chalcopyrite cadmium tin diarsenide (I4̄2d) by B3LYP -> Debye temp. 229 K; vs measured: Debye temperature = 223 K (from elastic constants)
tetragonal silicon(IV) sulfide (I4̄2d) by WC -> average volume per atom 21.6 Å³ per atom; vs measured: volume = 21.34 Å³/atom (diffraction)
NbFeRuIr intermetallic (Pmmm) by r²SCAN -> abs(m_spin) on Fe (SOC) 2.91 μ_B
RuRh₅Al₆ intermetallic (Immm) by r²SCAN -> elastic constant C11 387 GPa, elastic constant C12 130 GPa, elastic constant C13 135 GPa, elastic constant C22 390 GPa, elastic constant C23 131 GPa, elastic constant C33 387 GPa
CeNbO₄I (C2/m) by r²SCAN -> worst-axis resistivity scaling figure of merit ρ0 × λ 794 ×10⁻¹⁶ Ω m², transport spin polarization -81 %
SnCdSeTe (P4mm) by LDA -> lowest zone-centre optic mode frequency (negative when imaginary) 26.21 cm⁻¹
copper manganese tin selenide (CuMnSnSe₄) (Imma) by r²SCAN -> magnetization M 0.56 μB/atom
Sr0.333Ca0.667Ta2O6 (Pnma), random alloy by r²SCAN -> average volume per atom 12.7 Å³ per atom